Crystal  Symmetry  Case  Theory  Remark  Result  observed
amorphous SiO$_2$/predominantly crystalline HfO$_2$ with an oxide layer of 75% tantalum and 25% lithium  -  -  r2SCAN with HSE06's opening  a learned potential made the glass  theoretical slab gap 4.621 eV  -
TmPd2Si2  I4/mmm  (001) surface, ending in half a plane of Si over 2 Pd  DFT-r2SCAN  -  work function 4.7 eV  -
sodium lutetium sulfide  R$\bar{3}$m  -  r2SCAN+rVV10  -  lattice constant a 3.870 Å; lattice constant c 19.677 Å  a = 3.891, c = 19.85 Å (300 K, diffraction)
Cd1 Cl6 Pb1 Sr1  P4$_2$nm  -  r2SCAN+rVV10  -  energy above hull 71 meV/atom; cohesive energy 3.45 eV/atom; density 3.80 g/cm³; formation energy with spin-orbit coupling -1.835 eV/atom  -
germanium ditelluride  I$\bar{4}$2d  -  Boltzmann equation in r2SCAN+rVV10  -  share of the lattice thermal conductivity that is tunnelling between modes at 300 K by the Boltzmann equation in r2SCAN 4.69 %; ratio of the best direction's lattice thermal conductivity to the worst's at 300 K by the Boltzmann equation in r2SCAN 1.70; lattice thermal conductivity in its worst direction at 300 K by the Boltzmann equation in r2SCAN 1.04 W/(m K); mean width of the phonons, as a share of their frequency, at 300 K by the Boltzmann equation in r2SCAN 1.60 %; mean lattice thermal conductivity at 300 K by the Boltzmann equation in r2SCAN 1.28 W/(m K)  -
Y4Ni3Ir  Pmm2  -  DFT-r2SCAN  -  elastic constant (C44) 41.1 GPa; elastic constant (C55) 34.8 GPa; elastic constant (C66) 31.5 GPa  -
CaSnSeO6  P312  -  MACE-MPA-0 (machine-learned potential)  -  volume 13 Å³ per atom  -
(1 1 0)-oriented lutetia surface  Ia$\bar{3}$  top layer O, then LuO, from the bulk band edges  DFT-r2SCAN  -  surface electron affinity 1.1 eV  Lu2O3 (Ia-3): surface electron affinity = 2 eV
Ag2 Cd1 Ge1 S4  Pmn2$_1$  electrons as charge carriers  r2SCAN with spin–orbit coupling  -  highest power factor over relaxation time (300 K) 1.6 ×10¹⁰ W/(m K² s); highest power factor over relaxation time (600 K) 4.4 ×10¹⁰ W/(m K² s); highest power factor over relaxation time (900 K) 7.9 ×10¹⁰ W/(m K² s)  -
CsNiGaF6  P312  -  r2SCAN+U shifted to the HSE06 gap  -  refractive index at long wavelengths 1.44; electronic permittivity 2.06; refractive index at 589 nm 1.44; birefringence at long wavelengths 0.008; birefringence at 589 nm 0.008; Abbe number 83  -
Mg2InSbN4  Pmn21  Li on Mg's site  DFT-HSE06  -  transition level above valence band (0/-1) 0.77 eV; transition level below conduction band (0/-1) 1.47 eV  -
S5 Sr2 Ti1 Zn1  Cmc2$_1$  Ti vacancy  DFT-HSE06  By its imaginary polar vibration the perfect crystal would distort at 0 K, and these numbers are for the undistorted form  transition level above valence band (-2/-4) 1.13 eV; transition level below conduction band (-2/-4) 0.15 eV  -
Ba2 Ga6 O11  Pnnm  H at an interstitial site, under the most favorable growth conditions for the defect  r2SCAN with HSE06 band edges  -  formation energy with Fermi level at valence band top (charge +1) -1.51 eV; formation energy with Fermi level at valence band top (charge -1) 5.43 eV  -
Fe2 Ni3  P4/mmm  -  DFT-r2SCAN  -  net moment 1.6 μB per atom  Fe0.4Ni0.6 (alloy, Fm-3m): saturation moment per atom = 1.45 μB
amorphous 55Ta$_2$O$_5$-34.1SiO$_2$-10.9TiO$_2$ (mol%)  -  -  DFT-r2SCAN  a learned potential made the glass  static dielectric constant 14.521  -
Ac1 Ni1 Sn2  Cmcm  -  DFT-r2SCAN  -  states at Fermi level with spin-orbit coupling 0.45 per eV per atom  -
O8 Pd1 S2 Sr1  R$\bar{3}$  -  DFT-r2SCAN  -  shear modulus 35.2 GPa; Young's modulus 90.0 GPa; Poisson ratio 0.28; density 4.37 g/cm³; hydrostatic bulk modulus 65.5 GPa; universal anisotropy index 0.82  -
Ga1 Li2 Pt1  F$\bar{4}$3m  -  DFT-r2SCAN  metallic, and in good metals electrons carry most of the heat  electronic thermal conductivity by Wiedemann Franz at 300 K 84 W/(m K); bulk over shear modulus 2.58; longitudinal sound speed 4.05 km/s; transverse sound speed 2.05 km/s; mean sound speed 2.30 km/s; Debye temperature 287 K; minimum lattice thermal conductivity 0.80 W/(m K)  -
Cl7 Na5 Sr1  Cmcm  -  DFT-r2SCAN  -  electron density of states mass 0.50 m_e; effective density of conduction states at 300 K 8.9e+18 per cm³; distance to the next conduction band 0.00 eV; hole mass 3.6 m_e; hole density of states mass 3.1 m_e; effective density of valence states at 300 K 1.4e+20 per cm³  -
O9 P2 Te2  Cc  O vacancy, 4a site, fractional coordinates 0.07, 0.09, 0.17, growth limit where the defect forms most readily  r2SCAN with HSE06 band edges  -  formation energy with Fermi level at valence band top (charge +2) -3.26 eV; formation energy with Fermi level at valence band top (charge +1) -0.03 eV; formation energy with Fermi level at valence band top (charge 0) 2.31 eV; formation energy with Fermi level at valence band top (charge -1) 6.28 eV; formation energy with Fermi level at valence band top (charge -2) 10.31 eV  -
P2 Pd3 Rb2  C2  -  r2SCAN+rVV10  -  electrons per atom (filled shells, Rb 4p) 6.0; band centre from the Fermi level (filled shells, Rb 4p) -12.23 eV; electrons per atom (filled shells, Pd 4d) 9.3; band centre from the Fermi level (filled shells, Pd 4d) -3.28 eV; electrons per atom (filled shells, P 3p) 3.8; band centre from the Fermi level (filled shells, P 3p) -3.42 eV  -
B1 Ga1 In2 P3 Sb1  Amm2  -  DFT-PBEsol  doubtful: the gap is so narrow that the bands may be inverted  hole mass (harmonic mean over directions) 0.126 m_e  -
TiMoPt2  Cmcm  -  r2SCAN, harmonic  -  lowest optical phonon at Γ (negative if imaginary) by r2SCAN 83 cm⁻¹; highest phonon at Γ without the LO shift by r2SCAN 265 cm⁻¹; lowest phonon among the waves that double the cell (negative if imaginary) by r2SCAN 32 cm⁻¹; most imaginary phonon (negative, or 0 if there is none) by r2SCAN 0 cm⁻¹; top of the phonon spectrum by r2SCAN 298 cm⁻¹; mean phonon frequency by r2SCAN 166 cm⁻¹  -
Pd2 Si2 Sr1  P4/nmm  -  r2SCAN+D3(BJ)-ATM  -  density of states within about 0.2 eV of the Fermi level 0.426 states/eV per atom  -
Al1 Ga1 P2  P2/m  -  DFT-r2SCAN  -  lattice constant a 6.674 Å; lattice constant b 3.855 Å; lattice constant c 6.834 Å  -
SnO (001) (P4/nmm)/BaSnO$_3$ (100) (Pm$\bar{3}$m)  -  -  r2SCAN+rVV10  -  work of separation 0.810 J/m²; shortest distance across 2.25 Å; interface dipole -0.00273 eV  -
Cr1 Mo1 O6 Sn1  P4$_2$nm  -  r2SCAN+U  -  Curie temperature 74 K; mean field temperature 138 K; Curie Weiss temperature 88 K; magnon bandwidth 107 meV; spin wave stiffness 50 meV Å²; exchange stiffness 0.81 pJ/m  -
N7 Na1 P4  C2/c  -  DFT-r2SCAN  -  electronic permittivity 3.94; ionic permittivity 4.51; refractive index 1.98; birefringence 0.059; reflectance below the gap 0.109; electronic polarisability 15.6 Å³ per formula unit  -
C4 N5 Rb1  P2$_1$/c  C vacancy, 4e (0.45, 0.74, 0.65), μ$_i$ from equilibrium with the host's decomposition phases  r2SCAN with HSE06 band edges  -  formation energy with Fermi level at valence band top (charge +1) 0.80 eV; formation energy with Fermi level at valence band top (charge 0) 1.75 eV; formation energy with Fermi level at valence band top (charge -1) 5.79 eV; formation energy with Fermi level at valence band top (charge -2) 11.70 eV  -
Ge1 Sr2 Zn3  Pmm2  -  DFT-r2SCAN  -  unscreened plasma energy of free electrons 4.06 eV; least unscreened plasma energy over polarisations 3.71 eV; lowest plasmon 2.75 eV; width of clear window above plasmon 0.00 eV; plasmonic quality −ε1/ε2 at 633 nm 0.48; sunlight absorbed by an opaque piece 46 %  -
Ca2ZrF8  I-42m  -  DFT-r2SCAN  signs depend on the cell's orientation  ions' part of the Pockels coefficient (r41) 0.84 pm/V; ions' part of the Pockels coefficient (r63) 0.82 pm/V  -
Ag5 F8 In1  I$\bar{4}$  -  DFT-r2SCAN  -  mean Bader basin volume (Ag) 16.7 Å³; mean Bader basin volume (In) 10.4 Å³; mean Bader basin volume (F) 11.3 Å³  -